First-principles data

| Formula | Space group | System | Functional | Result | observed |
|---|---|---|---|---|---|
| Bi12GeO20 | I23 | - | r2SCAN+rVV10 | elongation of the Wulff polyhedron 1; flatness of the crystal's equilibrium form 1; proportion of the equilibrium particle surface occupied by the dominant facet type 36 %; average surface energy γ_avg of the Wulff particle 0.77 J m⁻²; formation energy of a 5-nanometer particle -1.335 eV atom⁻¹; equilibrium morphology sphericity 0.98 | - |
| PtRh2S4 | I41/amd | As substituting for S, 1 in 16 | PBEsol | substitution energy 0.51 eV | - |
| 1T-germanium diiodide | - | under biaxial strain of +1.5% in the (0001) plane, other dimensions fixed | TASK | calculated E_gap 2.80 eV | unstrained GeI2 (P-3m1): band gap 2.59 eV (optical measurement) |
| Sr3Se2Te | P-3m1 | - | PBEsol | Debye temperature (elastic) 245.3 K | - |
| AgZnNiF6 | C2/c | - | r2SCAN+U | ratio of bulk modulus to shear modulus 3.04; longitudinal wave velocity 4.70 km s⁻¹; sound velocity v_T (shear mode) 2.25 km s⁻¹; average sound speed v_avg 2.53 km s⁻¹; Debye temp. 324 K; minimum phonon thermal conductivity 0.95 W/(m·K) | - |
| MoO(HSO4)(SO4) | P2_1/c | - | r2SCAN+U+rVV10 | number of 4d electrons per molybdenum atom in filled states 3.6; centroid of the occupied Mo 4d PDOS (E_VBM = 0) -4.04 eV; number of 1s electrons per hydrogen atom in filled states 0.4; centroid of the occupied H 1s PDOS (E_VBM = 0) -9.01 eV; number of 3p electrons per sulfur atom in filled states 1.2; centroid of the occupied S 3p PDOS (E_VBM = 0) -6.75 eV | - |
| CsRb2SiF7 | P4/mbm | (100) face, Rb-terminated, with F beneath | r2SCAN | surface energy γ 0.22 J m⁻² | - |
| PbSnSTe | P2_1/m | (010) face, 8.6 Å thin film | r2SCAN | surface energy γ 0.16 J m⁻² | - |
| AgBiZrS4 | Imma | - | r2SCAN | high-frequency edge of the phonon DOS 335 cm-1; frequency of the highest longitudinal optical (LO) mode at the Γ point 335 cm-1; mean phonon frequency 172 cm-1; T_D derived from the average phonon frequency 329 K; largest phonon DOS gap 0 cm-1; vibrational energy at 0 K 31.9 meV per atom | - |
| Sc3N | P-3m1 | - | r2SCAN | ΔH_f -1.06 eV atom⁻¹ | - |
| TaTe2 | P63/mmc | layer: kind 2 of 2 | HSE06 | calculated band gap energy E_g of the free-standing monolayer 0.57 eV | - |
| InB5O8(OH)2 | C2 | at T = 300 K | r2SCAN | median mean free path Λ of thermal energy carriers 98 nm; median heat-carrier speed 4.6 km s⁻¹; median lifetime of heat-carrying phonons 19 ps | - |